Computed values

delta-AlO(OH) (No. 31) by DFT-r2SCAN -> V/N 7.0 Å3/atom; vs lab value: volume 7.05 Å³/atom (diffraction)
Cd(H2PO2)2 (C2/c) by r2SCAN+rVV10 -> shear modulus 9 GPa, Young's modulus 24 GPa